{"formula": "ZnBaF6", "sg": "R-3m, no. 166", "xc": "r2SCAN + SOC", "MAE per unit volume [MJ/m³]": -0.012, "magnetic anisotropy energy (MAE) [meV per magnetic atom]": -0.0085}
{"formula": "Pd (110)/NdRhO3 (100) interface", "xc": "r2SCAN+rVV10", "shortest interatomic distance across the interface [Å]": 1.96, "interfacial dipole energy [eV]": 0.410}
{"formula": "IrNiSrGe2", "sg": "I-4m2, no. 119", "xc": "r²SCAN", "Sr 4d PDOS at E_F (states/eV/Sr atom)": 0.33, "Ni 3d PDOS at E_F (states/eV/Ni atom)": 0.47, "Ir 5d PDOS at E_F (states/eV/Ir atom)": 0.48, "Ge 4s PDOS at E_F (states/eV/Ge atom)": 0.032, "Ge 4p PDOS at E_F (states/eV/Ge atom)": 0.29}
{"formula": "InScS3", "sg": "P21/m, no. 11", "case": "+1.5% uniaxial strain along [010]", "xc": "rVV10", "energy relative to the unstrained structure [meV/atom]": 1.289, "stress along the uniaxial loading direction (positive for tension) [GPa]": 1.094}
{"formula": "Mn3SrGe2", "sg": "P63/mmc, no. 194", "xc": "r²SCAN", "Mn–Ge nearest-neighbor distance [Å]": 2.55, "nearest-neighbour Mn–Mn distance [Å]": 2.70, "Sr–Ge nearest-neighbor distance [Å]": 3.26}
{"formula": "Zn3ScY2", "sg": "P-3m1, no. 164", "xc": "r²SCAN", "interband ε_2 at 3 eV": 13, "interband ε_2 at 5 eV": 5.5}
{"formula": "CoFeTi2Sb2", "sg": "R3m, no. 160", "xc": "PET-OMat-S (machine-learned potential)", "atomic volume [Å^3/atom]": 17.3}
{"formula": "HfH2Te", "sg": "R3m, no. 160", "case": "at 300 K", "xc": "r²SCAN", "grain-interior phonon thermal conductivity parallel to a at 100 nm grain size [W/(m K)]": 5.4, "κ_L ∥ b (within one 100 nm grain) [W/(m K)]": 5.4, "c-axis κ_ph within one 100 nm crystallite [W/(m K)]": 3.8}
{"formula": "Tutton salt Rb2Mg(SO4)2·6H2O", "xc": "r²SCAN", "incompressibility [GPa]": 27}
{"formula": "Na2ZrCl6", "sg": "R-3", "xc": "r2SCAN+D3(BJ)", "harmonic mean of the directional hole effective masses [m₀]": 1.281}
{"formula": "C14H12N2O8", "sg": "P-1, no. 2", "xc": "r2SCAN+rVV10", "effective electron mass at 3° to the a direction [m₀]": 4.5, "effective electron mass at 5° to the c direction [m₀]": 9.5}
{"formula": "TiBr2Cl", "sg": "Amm2", "xc": "r2SCAN+U+rVV10", "total magnetic moment per atom [μB/atom]": 0.00}
{"formula": "Y4CaSi3O13", "sg": "P63, no. 173", "xc": "r²SCAN", "m*_h,∥c [m₀]": 1.1}
{"formula": "SnP", "sg": "I4mm", "xc": "PBEsol + SOC", "electron–phonon coupling constant λ": 0.36, "relative contribution of the three lowest phonon branches to λ [%]": 46, "superconducting critical temperature T_c [K]": 0.11, "superconducting Tc from anisotropic theory [K]": 0.15, "critical temperature T_c estimated with McMillan's equation [K]": 0.14, "Allen–Dynes T_c [K]": 0.14, "measured": "SnP (Fm-3m): superconducting temperature 2.8 K"}
{"formula": "PtCs2F4Cl2", "sg": "I4/mmm, no. 139", "xc": "MGGAC", "harmonic mean of the directional hole effective masses [m₀]": 2.620}
{"formula": "Fe17Gd2C3", "sg": "R-3m, no. 166", "xc": "r²SCAN", "shear elastic modulus [GPa]": 82, "Young's modulus [GPa]": 208}
{"formula": "Y5Ca", "sg": "Cm, no. 8", "xc": "r²SCAN", "remark": "metallic, and in good metals electrons carry most of the heat", "ratio of bulk modulus to shear modulus": 1.47, "longitudinal wave velocity [km/s]": 4.22, "transverse elastic wave velocity v_t [km/s]": 2.52, "average sound velocity [km/s]": 2.79, "Debye characteristic temperature [K]": 255, "minimum lattice thermal conductivity κ_min [W/(m K)]": 0.49}
{"formula": "Sr2AlIn3", "sg": "Cm", "xc": "MACE-MPA-0 (machine-learned potential)", "min. optical phonon freq. at Γ (imag. as negative) [cm-1]": 55.72}
{"formula": "SnRh2Te", "sg": "Pmn21, no. 31", "xc": "r2SCAN+rVV10", "density [g cm⁻³]": 10.10, "formation energy ΔE_cp relative to the most competing phases [meV/atom]": 26, "energy of cohesion [eV/atom]": 4.86, "Fermi-level density of states [per eV per atom]": 0.41}
{"formula": "Ag2BaGeTeS3", "sg": "P1, no. 1", "xc": "r2SCAN and r2SCAN+rVV10", "remark": "signs depend on the cell's orientation", "r53^ion [pm/V]": -7.80, "r43^ion [pm/V]": -5.06, "r13^ion [pm/V]": 3.63, "r23^ion [pm/V]": -2.26, "r62^ion [pm/V]": -2.61, "r33^ion [pm/V]": 2.01}
{"formula": "WIr2Pt4", "sg": "C2/m", "xc": "r²SCAN", "interband ε_2 at 0.5 eV": 158, "interband ε_2 at 0.75 eV": 100, "interband ε_2 at 1 eV": 75, "interband ε_2 at 1.25 eV": 56, "interband ε_2 at 1.5 eV": 43, "interband ε_2 at 2 eV": 38}
{"formula": "RhNi4La2Ge3", "sg": "P-4m2, no. 115", "xc": "r²SCAN", "V_zz(La) [×10²¹ V/m²]": -1.56, "electric field gradient asymmetry η at the lanthanum nucleus": 0.79, "absolute value of the nuclear quadrupole coupling constant of lanthanum [MHz]": 7.78, "highest nuclear quadrupole resonance frequency of lanthanum [MHz]": 1.56, "V_zz(Rh) [×10²¹ V/m²]": 1.31, "electric field gradient asymmetry η at the rhodium nucleus": 0.00}
{"formula": "cubic diamond (carbon)", "case": "substitutional Pt impurity (PtC)", "xc": "r2SCAN with HSE06 band edges", "(+/2+) charge transition level above the VBM [eV]": 1.39, "(+/2+) charge transition level below the CBM [eV]": 3.92, "(0/+) charge transition level above the VBM [eV]": 2.64, "(0/+) charge transition level below the CBM [eV]": 2.66, "(-/0) charge transition level above the VBM [eV]": 4.02, "(-/0) charge transition level below the CBM [eV]": 1.28}
{"formula": "BaB2C2", "sg": "P4/mbm, no. 127", "xc": "r²SCAN", "interband ε_2 at 3 eV": 3.5, "interband ε_2 at 5 eV": 3.6}